Simulation summary

Compound; Space group; Case; Functional; Remark; Result; experiment
Ni3Mo4O15; P-1; -; r2SCAN+U+rVV10; -; "theoretical smallest direct gap 2.55 eV; bandgap calculated with spin–orbit coupling (SOC) 2.54 eV"; -
MgWO4 (magnesium tungstate); Pbcn; -; DFT-r2SCAN; -; "volumetric mass density 6.68 g/cm³; energy above the convex hull of competing phases 43 meV/atom; crystal binding energy relative to isolated atoms 6.12 eV/atom"; MgWO4 (monoclinic, P2/c): density = 6.8 g/cm³
orthorhombic MnCoSi; Pnma; +2% uniaxial strain along [010], other dimensions held; DFT-r2SCAN; -; "average nearest-neighbor distance 2.365 Å; shortest Si–X distance (X in the first shell) 2.264 Å; longest Si–neighbour distance in the first coordination sphere 2.587 Å"; -
CaNiF4; C2/c; -; r2SCAN+U; -; "Néel point 6.8 K; magnetic transition temperature from mean-field theory (MFT) 9.6 K; paramagnetic Curie–Weiss temperature -10 K; width of the magnon spectrum 2.5 meV; maximum magnon propagation speed 1.1 km/s; minimum spin-wave velocity 0.75 km/s"; -
InSnF3; P21/m; -; r2SCAN+rVV10; -; "occupation n_5p per Sn atom 1.0; centroid of the occupied Sn 5p PDOS (E_VBM = 0) -4.69 eV; occupation n_2p per F atom 5.6; centroid of the occupied F 2p PDOS (E_VBM = 0) -5.32 eV"; -
V4Si2N; Pbam; -; DFT-r2SCAN; -; "worst-axis ρ0λ 27.9 ×10⁻¹⁶ Ω m²; spin polarisation of the current -11 %"; -
K2LiAsBr6; R-3; -; r2SCAN+rVV10 shifted to the HSE06 gap; -; "zero-frequency electronic refractive index 2.11; electronic dielectric constant 4.44; index of refraction at 589 nm 2.24; optical birefringence (λ → ∞) 0.001; birefringence at a wavelength of 589 nm 0.013; reciprocal dispersive power 10"; -
Pb2CdBr6; P-31m; -1.5% uniaxial strain along [11-20]; DFT-HSE06; -; theoretical lowest direct bandgap 3.638 eV; -
HfPt2Zn; I4/mmm; -; DFT-r2SCAN; -; "abs. cross section per particle volume (small sphere in water, 400–700 nm) 11 μm²/μm³; abs. cross section per particle volume (small sphere in water, 700–1350 nm) 4.1 μm²/μm³"; -
La2Cu2O2SeS; P4mm; -; DFT-r2SCAN; -; "dimensionless Fröhlich coupling strength for electrons 1.61; e⁻ polaron binding energy 63 meV; polaron mass for electrons 0.88 m_0; hole Fröhlich parameter αh 1.97; h⁺ polaron binding energy 77 meV; hole polaron effective mass 1.5 m_0"; -
Zr6VRh5; Immm; -; DFT-r2SCAN; -; D(EF) 0.80 per eV per atom; -
SnTe (tin telluride); Pm-3m; -; DFT-r2SCAN; -; "width of the hyperbolic energy window 0.00 eV; C*ab 12; perceptual lightness L* 79.3; a* (redness/greenness) -3; b* -12; lowest plasma energy ħω_p over all polarisations 6.68 eV"; -
YCuSe2; P2/m; -; r2SCAN with HSE06 band edges; -; "p-type Fermi-level pinning energy relative to the valence band maximum 0.31 eV; n-type doping limit below the CBM 0.75 eV"; -
P-gold(I) bromide; -; -; r2SCAN+rVV10; -; E_form -0.11 eV/atom; formation enthalpy = -14 kJ/mol (powder, 298.15 K, evaluated thermochemical table)
MgCdZn3S5; R3m; -; DFT-r2SCAN; -; harmonic mean of the directional hole effective masses 0.572 m_0; -
BiMgMnO6; P-1; -; DFT-HSE06; -; "electronic dielectric constant 10.9; refr. index 3.31; birefringence δ 2.057; normal-incidence reflectance below the band gap 0.287; electronic polarizability 18.5 Å³ per formula unit"; -
Ga7AlAs8; F-43m; Ga 2p core-level photoemission, reference: gallium, in space group 64; DFT-r2SCAN; -; "VBM-referenced binding energy (BE) 1116.63 eV; core-level shift 0.23 eV; initial-state term of the binding energy shift ΔEB -0.37 eV; screening correction to the initial-state core-level shift 0.60 eV"; -
La2Ag2In3; Cmcm; -; DFT-r2SCAN; -; "average partial charge on lanthanum by Bader partitioning 1.44 e; average partial charge on silver by Bader partitioning -0.58 e; average partial charge on indium by Bader partitioning -0.58 e"; -
non-crystalline In0.75Zn0.13Ge0.12O1.495; -; -; r2SCAN+rVV10; a learned potential made the glass; "harmonic heat capacity at 500 K 0.444 J/g·K; harmonic heat capacity at 600 K 0.456 J/g·K"; -
BeO(10−10)/Fe(110) interface; -; -; r2SCAN+rVV10; this method failed a lab check: a work of adhesion's change between two substrates; "interface separation energy 1.21 J m-2; W_adh (upper limit 2 × metal surface energy) 1.21 J m-2; θc 125 °"; Fe on BeO: work of adhesion = 0.97 J/m² (liquid metal, in He, sessile drop contact angle)
Ag2AsS3; Cm; Te substituting for S (next to 2 Ag and 2 As), 1 in 15; PET-OMat-S (machine-learned potential); -; substitution energy 0.28 eV; -
LiNbS3; Amm2; -; DFT-HSE06; -; theoretical lowest direct bandgap 1.653 eV; -
GdTi2O5; Pbam; -; r2SCAN+U; -; "E_above_hull 0.0 meV/atom; volumetric mass density 5.77 g/cm³"; -
TiGe2O6; C2/c; aluminum substituting for titanium (Al_Ti); DFT-HSE06; further charges may be stable; "transition level ε(-/+) measured from the VBM 1.30 eV; transition level ε(-/+) measured down from the CBM 3.82 eV"; -